DFT (r2SCAN) predicts that orthorhombic Y2ScGe2 (Pnma, no. 62) has a density of 5.01 g cm⁻³, a formation energy ΔEcp relative to the most competing phases of 108 meV/atom, an E_coh per atom of 4.86 eV per atom and a total density of states (TDOS) at EF of 0.42 per eV per atom.
DFT (PBEsol) predicts that orthorhombic Au2In4AgSn3 (Amm2, no. 38) has a density of 9.611 g cm⁻³, a mean nearest-neighbor separation of 3.034 Å, a length of lattice vector a of 4.613 Å, a unit-cell parameter b of 4.588 Å, a lattice constant c of 21.50 Å and an average nearest-neighbor distance around Sn (CN = 12) of 3.201 Å.
G0W0 from r2SCAN gives tetragonal lithium beryllium phosphate (LiBePO4) (I-4, no. 82) a minimum direct band gap Eg (G0W0 on r2SCAN) of 10.89 eV and an energy of the minimum direct gap above Eg in r²SCAN-based G₀W₀ of 0.50 eV.
DFT (PBEsol) predicts that double perovskite cesium sodium yttrium chloride (remark: without LO-TO splitting) has an ω_max(Γ) of 285 1/cm. In the lab, Cs2NaYCl6 (Fm-3m) shows a highest zone-centre phonon of 285 cm⁻¹ (Raman spectroscopy).
DFT (r2SCAN) predicts that Ba3Fe2TiO9 (P3m1) (remark: the magnetic order is undecided) has a magnetization M of 0.53 μ_B/atom.
r2SCAN+rVV10 predicts that cubic NaAcPb2 (Fm-3m, no. 225) has a density of 8.65 g cm⁻³, a formation energy ΔEcp relative to the most competing phases of 85 meV/atom, an E_coh per atom of 3.23 eV per atom and a total density of states (TDOS) at EF of 0.54 per eV per atom.
r2SCAN+U+rVV10 gives orthorhombic AgMnSbBr6 (Pnn2, no. 34) a formation energy of -0.77 eV per atom.
DFT (r2SCAN) predicts that tetragonal ordered PtCd0.5Zn0.5 (P4/mmm, no. 123) has a phonon-limited resistivity at 300 K along the most conductive direction (r2SCAN) of 2.74 μΩ·cm, a ratio of the largest to the smallest principal resistivity calculated with r2SCAN of 1.43, a ρph(77 K) from Ziman's resistivity formula of 0.68 μΩ·cm, a phonon-limited temperature coefficient of resistivity α (r2SCAN, 300 K) of 0.347 % per K, a Drude momentum relaxation time at T = 300 K calculated with r²SCAN of 27.7 fs and a Drude plasma frequency calculated with r2SCAN of 7.18 eV.
HSE06 with spin-orbit coupling gives LuPtAs (F-43m) an Eg (HSE06+SOC) of 0.25 eV, an E_inv (HSE06, negative for inverted bands) of -1.22 eV and a topological bandgap Eg,topo (HSE06) of 0.25 eV.
PW91 predicts that calcite calcium carbonate (-0.8% equibiaxial strain in (0001)) has a cell volume per atom of 12.5 Å³/atom. When unstrained CaCO3 (R-3c) is measured, the volume is 12.25 Å³/atom (297 K, diffraction).
DFT (PBEsol) predicts that cubic ScAgSn (F-43m, no. 216) has a Hill-averaged Poisson ratio of 0.302, a polycrystalline longitudinal sound velocity of 4.536 km s⁻¹, a polycrystalline transverse sound velocity of 2.414 km s⁻¹, a θD from elastic constants of 286.1 K and a mean Fermi velocity ⟨vF⟩ of 3.505 10⁵ m/s.
DFT (PBE) predicts that rhombohedral Th3Pd3Hg (R-3, no. 148) has a formation energy of -0.63 eV per atom.
DFT (r2SCAN) gives Na3Hg5Sb (P63/mcm) a magnetization M of 0.00 μ_B/atom.
DFT-LDA predicts that L12 Pt3Pb has a cell volume per atom of 16.6 Å³/atom. Experimentally, it has a volume of 16.71 Å³/atom (diffraction).
DFT (r2SCAN) gives rhombohedral cesium dibromoiodide (CsIBr2) (R-3m, no. 166) a magnetization M of 0.00 μ_B/atom.
PET-OMat-S (machine-learned potential) predicts that hexagonal diamond Si (P63/mmc) (-3% biaxial strain in the (10-10) plane) has a ΔE vs. the undeformed cell of 24.18 meV/atom and a half-trace of the in-plane stress tensor (compression negative) of -6.359 GPa.
DFT (r2SCAN) predicts that fluorite-type PtGa2 (Fm-3m, no. 225) (+1.12% shear deformation between [110] and [001]) (remark: without LO-TO splitting) has an ω_max(Γ) of 167 1/cm.
DFT (r2SCAN) predicts that CaPO3F (C2/m) has a density of 2.91 g cm⁻³ and an E_coh per atom of 5.54 eV per atom.
DFT (r2SCAN) gives CaYSn6 (Fm-3m) a density of 6.66 g cm⁻³, a formation energy ΔEcp relative to the most competing phases of 60 meV/atom, an E_coh per atom of 3.61 eV per atom and a total density of states (TDOS) at EF of 0.45 per eV per atom.
optB86b-vdW gives 3R-Lu2CCl2 a magnetization M of 0.00 μ_B/atom.
DFT (r2SCAN) predicts that Fe9Co4Si3 (Fm-3m) has a density of 7.69 g cm⁻³, a formation energy ΔEcp relative to the most competing phases of 26 meV/atom, an E_coh per atom of 4.94 eV per atom and a total density of states (TDOS) at EF of 0.70 per eV per atom.
DFT (PBEsol) gives tetragonal TiSi3C4 (P-4m2, no. 115) (+2% equibiaxial strain in (001)) an ε⊥ (normal to the (001) plane) of -1.667 %.
r2SCAN+rVV10 predicts that hexagonal lithium phosphide has a cell volume per atom of 14.5 Å³/atom. As measured, Li3P (P63/mmc) has a volume of 14.63 Å³/atom (167 K, diffraction).
DFT (r2SCAN) gives cubic MnRu (Pm-3m, no. 221) a magnetization M of 1.57 μ_B/atom.
r2SCAN+rVV10 predicts that BaPt2In2 (I4/mmm) has a flat-surface solar absorptance of 37 %, an ωp,mid/ωp,max (principal values) of 1 and a ⟨σ_abs⟩/V over the 400–700 nm band for a small sphere in H₂O of 23.9 μm² per μm³.
DFT (r2SCAN) predicts that trigonal lithium gallium hydride (LiGaH4) (P3121, no. 152) has a density of 1.77 g cm⁻³, a formation energy ΔEcp relative to the most competing phases of 17 meV/atom and an E_coh per atom of 2.44 eV per atom.
DFT (r2SCAN) predicts that hexagonal TiWCo6 (P-6m2, no. 187) has a DOS near EF (about ±0.2 eV) of 0.776 states/eV per atom, a Voigt–Reuss–Hill shear modulus of 144.2 GPa, an E_Hill of 368.2 GPa, a C11 of 476.8 GPa, a C12 of 190.2 GPa and a C13 of 150.4 GPa.
r2SCAN+rVV10 predicts that TlCl (P63/mmc) has a magnetization M of 0.00 μ_B/atom.
r2SCAN+rVV10 gives tetragonal Li2ZnO2 (P42/nmc, no. 137) a density of 3.89 g cm⁻³, a formation energy ΔEcp relative to the most competing phases of 44 meV/atom and an E_coh per atom of 3.97 eV per atom.
HSEsol predicts that monoclinic K2BeAs2 (C2/c, no. 15) has a calculated smallest direct gap of 1.89 eV, a density of 3.04 g cm⁻³ and a formation energy ΔEcp relative to the most competing phases of 100 meV/atom.
DFT (r2SCAN) gives rhombohedral InGeTe3 (R-3, no. 148) an electron effective mass m* of 0.14 m₀.
PBE+D3(BJ) predicts that a 2D form of monoclinic VNbS4 (Pm, no. 6) (1L nanosheet) has a cleaving energy of 0.56 J/m^2.